Computed values

formula & space group & case & method & remark & result & experiment \\
\hline
Ge2MgO6Sr & C2/c & at a temperature of 600 K & r²SCAN & - & lattice thermal conductivity along the a axis 2.9 W m⁻¹ K⁻¹; κL along b 2.5 W m⁻¹ K⁻¹; c-axis phonon thermal conductivity kph 3.1 W m⁻¹ K⁻¹ & - \\
Nb3Sn2V4 & P-3m1 & - & r²SCAN & - & bulk resistivity times mean free path along the axis where the product is largest 52.4 ×10⁻¹⁶ Ω m² & - \\
BiInTe2 & R3m & - & HSE06 with spin–orbit coupling & - & a-axis Seebeck coefficient αa (undoped, T = 600 K) 34 uV/K; a-axis Seebeck coefficient αa (undoped, T = 900 K) 27 uV/K; undoped c-axis Seebeck coefficient at 900 K -4 uV/K & - \\
manganese monosilicide (MnSi) & P21/c & - & r²SCAN & - & ωp 2.78 eV; rms Fermi velocity ⟨v_F²⟩^(1/2) 2.76 ×10⁵ m/s; ρλ 19.1 ×10⁻¹⁶ Ω m²; min. plasma freq. 2.20 eV; plasma frequency along the direction where it is highest 3.21 eV; ρλ product along the best axis 15.1 ×10⁻¹⁶ Ω m² & MnSi (P213): plasma energy 2.32 eV (from 10 to 300 K, by infrared reflectance and ellipsometry, on a single crystal) \\
Mn3Cr3Se8 & R-3m & - & r²SCAN & - & average volume of manganese atoms by Bader partitioning 14.1 Å3; average volume of chromium atoms by Bader partitioning 10.9 Å3; average volume of selenium atoms by Bader partitioning 28.9 Å3 & - \\
Cs2NaS4Sb & Fddd & - & r²SCAN+rVV10 & - & Na NQCC (absolute value) 1.48 MHz; highest NQR transition frequency for Na 0.775 MHz; electric field gradient Vzz at Sb 1.78 ×10²¹ V/m²; antimony electric field gradient (EFG) asymmetry parameter 0.98; Sb NQCC (absolute value) 23.4 MHz; highest NQR transition frequency for Sb 6.20 MHz & - \\
GaSn2Bi & I-42d & - & r²SCAN+rVV10 & - & photon-energy span of the hyperbolic band 0.00 eV; chroma C* 5; CIELAB L* 73; color coordinate a* -1; b* color value (+ yellow, − blue) -5; minimum plasma energy over polarizations 1.53 eV & - \\
HfMn2O6Sn & R3 & - & LDA+U & - & theoretical largest energy gap near the Fermi level 2.034 eV; theoretical gap between the highest occupied and lowest unoccupied levels 2.034 eV & - \\
Ba6GaPd2 & Fmmm & - & r²SCAN+rVV10 & - & bulk resistivity times mean free path along the axis where the product is largest 53.9 ×10⁻¹⁶ Ω m²; transport spin polarization 0.0 % & - \\
Pt5RhZr2 & Pbam & - & r²SCAN & - & bare intraband plasma frequency ħω_p 3.50 eV; lowest principal unscreened plasma frequency 3.41 eV; position of the lowest plasmon resonance 12.90 eV; absorptance averaged over the solar spectrum in the opaque limit 45 %; visible light transmittance of a 10 nm film 15 %; spectral width of the hyperbolic regime 0.00 eV & - \\
Cs3H8Hg2Na & P-3m1 & - & r²SCAN & - & conduction-band density-of-states effective mass 0.73 m_0; Nc at room temperature 1.6e+19 cm^-3; CB1–CB2 separation 0.84 eV; hole mass 2.9 m_0; hole density-of-states effective mass 8.2 m_0; valence band effective density of states Nv at room temperature 5.8e+20 cm^-3 & - \\
O4SrTi2 & Cmcm & - & HSE06 & - & theoretical electronic band gap 2.04 eV & - \\
Li3Pd4Sb & I4/mmm & - & r²SCAN & - & average volume per atom 14.4 Å3/atom & - \\
AgCuF6 & R-3 & - & SevenNet-0 (machine-learned potential) & - & bulk modulus 20 GPa & - \\
Pd (001) on a LiF (001) (rock salt structure) substrate & - & - & r²SCAN+rVV10 & this method failed a lab check: a work of adhesion's change between two substrates & ideal work of separation (W_sep) 0.490 J/m²; min(W_sep, 2γ_metal) 0.494 J/m²; θc 140 ° & - \\
AsRhSc & P-62m & - & r²SCAN & - & 11 component of the elastic stiffness tensor in Voigt notation 246 GPa; 12 component of the elastic stiffness tensor in Voigt notation 97.1 GPa; 13 component of the elastic stiffness tensor in Voigt notation 127 GPa; 33 component of the elastic stiffness tensor in Voigt notation 230 GPa; 44 component of the elastic stiffness tensor in Voigt notation 68.7 GPa & - \\
GaAsO4 & Cmmm & - & PBEsol & - & average volume per atom 9.7 Å3/atom & GaAsO4 (P3121): volume 13.61 Å³/atom (173 K, diffraction) \\
Cr3GaSe8Zn2 & R-3m & at a temperature of 300 K & r²SCAN & - & Λ_median of heat-carrying phonons 120 nm; thermal-conductivity-weighted median phonon group velocity 2.6 km/s; median phonon scattering time for heat-carrying modes 39 ps & - \\
Ca7Ge3H3Li & Pnma & Ca self-interstitial & DD-RSH-CAM & further charges may be stable & (+/2+) level relative to the valence band maximum 1.19 eV; (+/2+) level's depth below the conduction band minimum 0.05 eV; (0/+) level relative to the valence band maximum 1.23 eV; (0/+) level's depth below the conduction band minimum 0.01 eV & - \\
CoFeMnO4 & P4122 & - & r²SCAN+U & - & bulk modulus 173 GPa & - \\
BaSrAuAs & F-43m & - & r²SCAN+rVV10 & - & bulk modulus 45 GPa & - \\
Na2PuF6 & Immm & - & r²SCAN & - & first-neighbor distance r(Pu–F) 2.19 Å; first-neighbor distance r(Na–F) 2.39 Å & - \\
Na2PuTe4U & P2/m & - & r²SCAN+rVV10 & - & average volume per atom 32.5 Å3/atom & - \\
amorphous Al57Si19Lu15Ba9 oxide & - & - & r²SCAN & a learned potential made the glass & total dielectric constant (electronic + ionic) 8.393 & - \\
In2N6Sc3Y & C2 & neutral Sc vacancy defect (site 2 of 3), 36-atom simulation cell & PBEsol & doubtful: the moment doesn't fit the electron count, so bands are partly filled on this k-mesh & net μ_spin per cell 2.603 Bohr magnetons; highest spin moment of any atom 0.274 Bohr magnetons & - \\
InS & Pnnm & holes & HSE06 with spin–orbit coupling & - & S at carrier concentration 1e+18 cm⁻³ and T = 300 K 491 uV/K; S at carrier concentration 1e+19 cm⁻³ and T = 300 K 296 uV/K; S at carrier concentration 1e+20 cm⁻³ and T = 300 K 123 uV/K; S at carrier concentration 1e+21 cm⁻³ and T = 300 K 31 uV/K & - \\
Ba2Mg5Zn5 & Pmmm & - & r²SCAN & - & bulk resistivity times mean free path along the axis where the product is largest 21.0 ×10⁻¹⁶ Ω m² & - \\
Zr2InC MAX phase & P63/mmc & - & r²SCAN with spin–orbit coupling & The undoped crystal's own electrons and holes change the coefficient by 10 μV/K or more up to 10²¹ per cm³ at 300 K, up to 10²¹ at 600 K and up to 10²¹ at 900 K, and the second set's often at heavier doping and lower temperature too. Those values hang on the overlap, and on giving electrons and holes the same relaxation time. r2SCAN can close a real gap. HSE06 gives these bands no gap & a-axis Seebeck coefficient αa (undoped, T = 300 K) 5 uV/K; a-axis Seebeck coefficient αa (undoped, T = 600 K) 10 uV/K; a-axis Seebeck coefficient αa (undoped, T = 900 K) 15 uV/K; undoped c-axis Seebeck coefficient at room temperature -18 uV/K; undoped c-axis Seebeck coefficient at 600 K -22 uV/K; undoped c-axis Seebeck coefficient at 900 K -27 uV/K & - \\
Ba2Fe2O6Sr & I4/mmm & - & r²SCAN+U & - & theoretical electronic band gap 2.35 eV & - \\
H & Pa-3 & - & r²SCAN+rVV10 & - & splitting of the top two valence bands 0.00 eV & - \\
Ba3C8Sr & C2 & +5.4% [100]/[010] shear strain & DD-RSH-CAM+SOC & - & theoretical electronic band gap 4.85 eV & - \\
IrO12Sc6 & R-3 & (10-11) surface plane, outermost layer 2 O, subsurface Sc, from the bulk band edges & HSE06 & - & E_vac − E_VBM 7.55 eV & - \\